Calculated properties

| formula | space group | case | theory | remark | net magnetization [μB/atom] | expt. |
|---|---|---|---|---|---|---|
| SnSi4O(AsO4)6 | R3 | - | r2SCAN | - | 0.0 | - |
| LiV2O5 | Pnma | - | r²SCAN+U | - | 0.0 | - |
| LaZnSbO | P4/nmm | - | r2SCAN | - | 0.0 | - |
| SrPdH2 (strontium palladium hydride) | P4/mbm | - | r2SCAN | - | 0.0 | - |
| bcc Fe (001) | - | thickness t = 12.7 Å | r2SCAN | - | 2.8 | - |
| RbMnF4 (rubidium manganese fluoride) | C2/m | - | PBE | - | 0.7 | - |
| GeSe | Cmc2_1 | - | r²SCAN+rVV10 | - | 0.0 | - |
| Zr6CoIn2 intermetallic | P-62m | - | r2SCAN | - | 0.2 | - |
| KRa2Nb3O10 (potassium radium niobium oxide) | Pm | - | HSE06 | - | 0.0 | - |
| Ag2PSe3 | P312 | - | r²SCAN+D4 | - | 0.0 | - |
| CsK4LiSb2 (cesium potassium lithium antimonide) | P6_3/mmc | - | r²SCAN+rVV10 | - | 0.0 | - |
| Cu2MnSiSe4 | I-42m | - | r²SCAN+rVV10 | - | 0.0 | - |
| CuAuI4 (copper gold iodide) | C2/c | - | PBE | - | 0.0 | - |
| CuZnBS3 | C222_1 | - | r2SCAN | - | 0.0 | - |
| ThCo2B6 (thorium cobalt boride) | Immm | - | r2SCAN | - | 0.1 | - |
| CuWCl6 (copper tungsten chloride) | R3 | - | r²SCAN+rVV10 | - | 0.1 | - |
| Cs2Au2Hg | I4/mmm | - | PBE | - | 0.0 | - |
| V2OF5 | C2 | - | r²SCAN+U | the magnetic order is undecided | 0.4 | - |
| PrScGe | I4/mmm | - | r2SCAN | 4f moments left out | 0.3 | saturation moment per atom 0.7833 μB (polycrystal, 2 K, magnetization) |
| BaClF | P2_13 | - | r²SCAN0 | - | 0.0 | - |
| K2Co2Te2Cl | Cmmm | - | r²SCAN+rVV10 | - | 0.0 | - |
| NaBeBN2 | Fmmm | - | r2SCAN | - | 0.0 | - |
| LiNiNbO4 (lithium nickel niobium oxide) | C2/m | - | r²SCAN+U | - | 0.0 | - |
| Cr2AsO6 | P42/mnm | - | r²SCAN+U | - | 0.6 | - |